DFT results

## Mg3Fe2Si3O12 garnet
r2SCAN+U results
calculated Eg (direct): 3.01 eV

## hexagonal CaAgBi (space group P63/mmc)
r2SCAN+rVV10 results
mean atoms-in-molecules (AIM) basin volume for Ca: 15.4 Å³
mean atoms-in-molecules (AIM) basin volume for Ag: 25.7 Å³
mean atoms-in-molecules (AIM) basin volume for Bi: 39.0 Å³

## rhombohedral zinc monoxide (space group R3m), p-type transport
HSE06+SOC results
thermopower at 900 K for a doping level of 1e+18 cm⁻³: 797 μV/K
thermopower at 900 K for a doping level of 1e+19 cm⁻³: 599 μV/K
thermopower at 900 K for a doping level of 1e+20 cm⁻³: 402 μV/K
thermopower at 900 K for a doping level of 1e+21 cm⁻³: 211 μV/K

## β-TaON (space group P21/c)
r2SCAN results
gravimetric heat capacity (T = 300 K): 0.253 kJ/(kg K)

## orthorhombic InWO4 (space group Cmmm)
r2SCAN results
remark: the magnetic order is undecided
maximum on-site magnetic moment: 0.43 Bohr magnetons
saturation magnetisation μ_0M_s: 0.16 T
magnetic energy difference ΔE = E_other − EFM (lowest-energy other order): 0.0 meV per magnetic atom

## FeCrF6 (space group P312)
r2SCAN+U results
maximum on-site magnetic moment: 4.10 Bohr magnetons
saturation magnetisation μ_0M_s: 0.26 T
magnetic energy difference ΔE = E_other − EFM (lowest-energy other order): -33.3 meV per magnetic atom

## ThSi (space group Fm-3m)
PBEsol results
formation energy per atom: -0.59 eV per atom
lab value: ThSi (Pnma): formation enthalpy = -126 kJ/mol, or -0.653 eV/atom (298 K)

## tetragonal Sr3CaZn2 (space group P4/mmm)
HSE12s results
calculated band gap: 0.00 eV

## tungsten diselenide (0001) (P63/mmc) covered by MgBe2N2 (10-11) (P-3m1), lattice match 2
r2SCAN+rVV10 results
work of separation: 0.413 J m⁻²
closest atomic contact across the interface: 2.75 Å
interface dipole potential: -0.00214 eV

## Na2ScInO4 (space group P2/m)
r2SCAN+SOC results
spin splitting of the valence band: 0.00 meV
valence-band spin-splitting strength αv: 0.00 eV Å
spin-splitting energy ΔE (CB): 0.00 meV
conduction band spin splitting parameter αc: 0.00 eV Å

## rhombohedral ZrMoS4 (space group R3m)
LDA results
electronic density of states near the Fermi level (within about 0.2 eV): 0.321 states/eV per atom

## NbPd2Zn (space group P4/mmm)
r2SCAN results
color coordinate L*: 80
colour parameter a*: -1
yellowness (b*): 9
chroma C*: 9

## Pd2PtSn (space group P4/mmm), -4.5% biaxial strain in the (001) plane
r2SCAN results
volume per atom: 15.5 Å³/atom

## 2H-tantalum(IV) selenide
rVV10 results
volume per atom: 23.1 Å³/atom
lab value: volume = 21.58 Å³/atom (diffraction)

## monoclinic CaCuPt2O6 (space group C2/m)
r2SCAN+U results
remark: without scattering by spins
lattice thermal conductivity along the a axis at 300 K from the Boltzmann transport equation with r2SCAN+U: 9.40 W/(m·K)
r2SCAN+U phonon thermal conductivity in the b direction at 300 K from the Boltzmann transport equation: 17.55 W/(m·K)
phonon thermal conductivity in the c direction at 300 K from the BTE with r2SCAN+U force constants: 40.32 W/(m·K)
phonon thermal conductivity κph in the direction where it is highest, from the Boltzmann equation with r2SCAN+U at 300 K: 40.36 W/(m·K)
κl,avg (300 K, isotopically pure, BTE, r²SCAN+U): 22.88 W/(m·K)

## tetragonal Sr5GeSi2 (space group I4/mcm)
r2SCAN results
G: 23.5 GPa
elastic modulus: 57.0 GPa
negative ratio of transverse to axial strain: 0.22
crystallographic density Dx: 3.62 g/cm^3
hydrostatic bulk modulus: 33.3 GPa
universal anisotropy index A^U: 0.26